Calculated properties

LiKO (No. 194) was studied in B3LYP, where its atomic volume equals 14.0 Å3/atom.

Within PET-MAD-S 1.6 (machine-learned potential), L12 SnPt3 (No. 221) (under biaxial strain of +1% in the (001) plane) is found to have an atomic volume of 16.3 Å3/atom. Experimentally, unstrained SnPt3 (Pm-3m) has a volume of 16.00 Å³/atom (diffraction).

Within DFT-r2SCAN, NbTiSi (No. 129) is found to have an atomic volume of 15.8 Å3/atom.

Within DFT-r2SCAN, Ir2Y3 (No. 148) is found to have an atomic volume of 23.4 Å3/atom.

CsCl-type AlIr was studied in PET-OMat-S (machine-learned potential), where its atomic volume equals 13.7 Å3/atom.

CrB-type PbBa was studied in DFT-PBEsol, where its atomic volume equals 40.0 Å3/atom.

Within r²SCAN+rVV10, ThI3F (No. 36) is found to have an atomic volume of 36.0 Å3/atom.

Within PBE+D4, K (Im-3m) (-2% uniaxial strain along [110]) is found to have an atomic volume of 71.0 Å3/atom. Measurements on unstrained K (Im-3m) find a volume of 71.77 Å³/atom (66 K, diffraction).

TiNbCu2 (P-6m2) was studied in SevenNet-0 (machine-learned potential), where its atomic volume equals 15.1 Å3/atom.

α′-Ga2S3 (No. 9) was studied in r²SCAN+rVV10, where its atomic volume equals 21.4 Å3/atom. In the lab, Ga2S3 (Cc) shows a volume of 21.34 Å³/atom (294 K, diffraction).

Within DFT-r2SCAN, ScGdGe (No. 62) is found to have an atomic volume of 23.5 Å3/atom.

D023-ZrGa3 (I4/mmm) was studied in DFT-r2SCAN, where its atomic volume equals 17.0 Å3/atom.